Calculated properties

Q: What does HSEsol give for monoclinic Sn₃O₄ (tritin tetroxide) in No. 14?
A: The theoretical VBM–CBM gap is 2.41 eV.
Experimentally, Sn3O4 (P21/c) has a band gap of 2.46 eV (powder, nanostructure, UV-vis diffuse reflectance).

Task: estimate the r2SCAN+SOC result for tetragonal ZrTaIr₆ in No. 123.
Answer: theoretical VBM–CBM gap 0.00 eV

Task: estimate the HSE06 result for KCl (potassium chloride).
Answer: elastic constant C33 39.0 GPa, elastic constant C44 6.8 GPa and elastic constant C66 6.8 GPa
Experiment gives KCl (Fm-3m) a C44 of 6.3 GPa (NaCl type, single crystal, 298 K).

Task: estimate the r2SCAN+U result for rhombohedral NiGaO₃ in No. 160.
Answer: maximum magnetic moment on an individual atom 1.30 μB, Js 0.23 T, unsigned degree of spin polarisation at EF 100 % and E(lowest non-FM order) − E(FM) 9 meV per magnetic atom

Q: What does r2SCAN + SOC give for free carriers (electrons) in tetragonal Be₂SnGeP₄ in No. 82?
A: The thermopower at 600 K for a doping level of 1e+18 cm⁻³ is -554 uV/K, the thermopower at 600 K for a doping level of 1e+19 cm⁻³ is -358 uV/K, the thermopower at 600 K for a doping level of 1e+20 cm⁻³ is -183 uV/K and the thermopower at 600 K for a doping level of 1e+21 cm⁻³ is -85 uV/K.

Q: What does r²SCAN give for tetragonal YZrCu₂ in No. 123?
A: The average QTAIM atomic volume of Y is 16.8 Å^3, the average QTAIM atomic volume of Zr is 15.7 Å^3 and the average QTAIM atomic volume of Cu is 21.8 Å^3.

Task: estimate the r²SCAN result for rhombohedral Ni₃Tl₂S₂ in No. 166.
Answer: imaginary part of the interband dielectric function at 3 eV 13 and imaginary part of the interband dielectric function at 5 eV 5.2

Q: What does r²SCAN give for monoclinic YAuZn₁₁ in No. 12?
A: The abs. cross section per particle volume (small sphere in water, 400–700 nm) is 11 μm²/μm³ and the abs. cross section per particle volume (small sphere in water, 700–1350 nm) is 3.6 μm²/μm³.

Task: estimate the r²SCAN result for rhombohedral Ba₃Lu₄O₉ (011̄2) in No. 155.
Answer: specific surface energy 0.95 J/m2

Q: What does r2SCAN+U shifted to the HSE06 gap give for monoclinic K₄Fe₄(PO₄)₅ in No. 9?
A: The refractive index for 589 nm light polarised at an angle of 12° to the a-axis is 1.75, the n (E ∥ b, λ = 589 nm) is 1.77 and the n(589 nm) at 12° from c is 1.81.

Q: What does r²SCAN give for perite (PbBiO₂Cl)?
A: The low-frequency dielectric constant is 26.7.

Q: What does r2SCAN+rVV10 give for orthorhombic BaCaZnAs₂ in No. 36?
A: The formation energy from the elements is -1.20 eV per atom.

Q: What does AM05 give for stannite Cu₂HgSnSe₄ (-1% biaxial strain in the (001) plane)?
A: The theoretical VBM–CBM gap is 0.00 eV.
When unstrained Cu2HgSnSe4 (tetragonal, I-42m) is measured, the band gap is 0.17 eV.

Q: What does r²SCAN give for cubic Nb₆VGa in No. 200?
A: The average Bader charge of Nb is 0.15 e, the average Bader charge of V is 0.14 e and the average Bader charge of Ga is -1.02 e.

Q: What does AM05 give for tetragonal Mn₄Si₇ in No. 116 (+1.6% uniaxial strain along [001], other dimensions held) (remark: doubtful)?
A: The electron band mass is 5.13 mₑ.

Task: estimate the r2SCAN+U result for rhombohedral NiTi₄(PO₄)₆ in No. 148.
Answer: average phonon frequency of the Ni atoms 179 cm-1, average phonon frequency of the Ti atoms 336 cm-1, average phonon frequency of the P atoms 644 cm-1 and average phonon frequency of the O atoms 512 cm-1

Q: What does r2SCAN+rVV10 give for the (110) surface of La3Pt3Bi4 in I-43d (ending in half a plane of Bi over LaPt)?
A: The outward relaxation of surface Bi atoms relative to the slab center is -0.25 angstrom.

Task: estimate the HSE06 result for BiAsSe3 in P21/m.
Answer: theoretical VBM–CBM gap 0.85 eV

Q: What does r²SCAN give for monoclinic Ag₅BiSe₆ in No. 12?
A: The density of states at the Fermi level with spin-orbit coupling is 0.43 per eV per atom.

Q: What does HSE06 give for Sr7CaCoFe7O24 in R3m?
A: The theoretical bandgap Eg for a single spin orientation is 1.81 eV.

Task: estimate the r²SCAN result for hexagonal Sc₂RhSi₃ in No. 194.
Answer: Sc 3d projected DOS at the Fermi level (states/eV per Sc atom) 0.41, Rh 4d projected DOS at the Fermi level (states/eV per Rh atom) 0.28 and Si 3p projected DOS at the Fermi level (states/eV per Si atom) 0.14

Q: What does r²SCAN give for Cu3Ag in C2/c?
A: The formation energy from the elements is 0.10 eV per atom.

Task: estimate the r²SCAN result for orthorhombic CuAg₁₄Au in No. 38.
Answer: free-carrier plasma frequency 7.83 eV, RMS Fermi velocity 12.1 ×10⁵ m/s, λ × ρ0 10.4 ×10⁻¹⁶ Ω m², smallest principal plasma frequency 7.61 eV, plasma frequency along the direction where it is highest 7.96 eV and ρλ product along the best axis 10.0 ×10⁻¹⁶ Ω m²

Q: What does r2SCAN shifted to the HSE06 gap + SOC give for monoclinic KNpO₄ in No. 14?
A: The refractive index n (λ → ∞) is 1.97, the electronic dielectric constant is 3.88, the optical constant n at 589 nm is 2.05, the zero-frequency electronic birefringence Δn(0) is 0.123, the birefringence at 589 nm is 0.164 and the constringence is 13.

Q: What does r²SCAN give for cubic ScMgIrZn in No. 216?
A: The shear modulus of elasticity is 45.0 GPa, the Young's modulus of elasticity is 120 GPa, the Poisson ratio (ν) is 0.33, the mass per unit volume is 8.25 g/cm3, the bulk modulus −V(∂P/∂V) is 117 GPa and the Ranganathan–Ostoja-Starzewski anisotropy index is 1.8.

Q: What does r²SCAN give for hexagonal ZrAgIn in No. 187?
A: The free-carrier plasma frequency is 2.41 eV, the RMS Fermi velocity is 4.13 ×10⁵ m/s, the λ × ρ0 is 36.1 ×10⁻¹⁶ Ω m², the smallest principal plasma frequency is 1.94 eV, the plasma frequency along the direction where it is highest is 3.15 eV and the ρλ product along the best axis is 21.6 ×10⁻¹⁶ Ω m².

Task: estimate the r²SCAN result for rhombohedral La₂Ni₃Rh in No. 166.
Answer: La 5d projected DOS at the Fermi level (states/eV per La atom) 0.45, La 4f projected DOS at the Fermi level (states/eV per La atom) 0.061, Ni 3d projected DOS at the Fermi level (states/eV per Ni atom) 0.55 and Rh 4d projected DOS at the Fermi level (states/eV per Rh atom) 0.41

Task: estimate the r²SCAN result for orthorhombic NbW₂ in No. 69.
Answer: abs. cross section per particle volume (small sphere in water, 400–700 nm) 12 μm²/μm³ and abs. cross section per particle volume (small sphere in water, 700–1350 nm) 4.0 μm²/μm³

Q: What does r²SCAN give for the (001) surface of LiSrN in P42/mmc (ending in half a plane of LiN over Sr)?
A: The outward relaxation of surface Li atoms relative to the slab center is 0.65 angstrom and the outward relaxation of surface N atoms relative to the slab center is -1.15 angstrom.

Q: What does r²SCAN give for tetragonal Rh₄CuZnGa₂ in No. 123?
A: The shear modulus of elasticity is 90.5 GPa, the Young's modulus of elasticity is 238 GPa, the Poisson ratio (ν) is 0.31, the mass per unit volume is 10.7 g/cm3, the bulk modulus −V(∂P/∂V) is 212 GPa and the Ranganathan–Ostoja-Starzewski anisotropy index is 0.44.

Task: estimate the r2SCAN+rVV10 result for rhombohedral MgSO₃·6H₂O in No. 146.
Answer: dE_g/dP 168 meV/GPa, theoretical slope of Eg versus the natural logarithm of volume -5.31 eV and bulk modulus −V(∂P/∂V) 31.5 GPa

Q: What does r2SCAN+rVV10 give for Rb6InP3S14 in C2/c?
A: The electron effective mass me* at 2° from c is 3.9 mₑ, the electron mass in a direction 2° away from the perpendicular to the b–c plane is 10 mₑ and the me* along b is 12 mₑ.